Computed values

SnRb (P42/nnm)
functional: HSE
theoretical band gap: 0.78 eV

hexagonal WC (P-6m2)
functional: GGA-PBEsol
theoretical band gap: 0.00 eV
lab value: band gap = 0 eV (a metal, no gap)

AuPtF6 (Cmcm)
functional: r²SCAN
theoretical band gap: 0.89 eV

lithium bromide (F-43m)
functional: r²SCAN
theoretical band gap: 5.73 eV
lab value: LiBr (NaCl structure, Fm-3m): band gap = 7.6 eV

ordered Ga0.25Al0.75N (Pmn21)
functional: HSE
theoretical band gap: 4.98 eV
lab value: Ga0.25Al0.75N (alloy, wurtzite, P63mc): band gap = 5.25 eV (film, 300 K, deep-UV photoluminescence)

ringwoodite (magnesium orthosilicate), +2.4% strain applied along the [001] axis
functional: HSE06@PBE
theoretical band gap: 6.76 eV
lab value: unstrained Mg2SiO4 (forsterite, Pnma): band gap = 8.4 eV (single crystal)

NiYB4 (Cmmm)
functional: r²SCAN
theoretical band gap: 0.00 eV

Sc2H3 (P-4m2)
functional: GGA-PBEsol
theoretical band gap: 0.00 eV